[HSE06 hybrid DFT] Ga3Se2S in P3m1: calculated band-gap energy = 2.17 eV
[optB88-vdW] InGaN2 in R-3m, +1% uniaxial strain along [0001]: calculated band-gap energy = 0.39 eV [experimental value: In0.5Ga0.5N (alloy, wurtzite, P63mc): band gap 1.75 eV (film, 295 K, optical absorption)]
[HSE06 hybrid DFT] AgTiO(AsO4) in P21/c: calculated band-gap energy = 3.50 eV
[HSE06 hybrid DFT] SrGaPbH in P3m1: calculated band-gap energy = 0.00 eV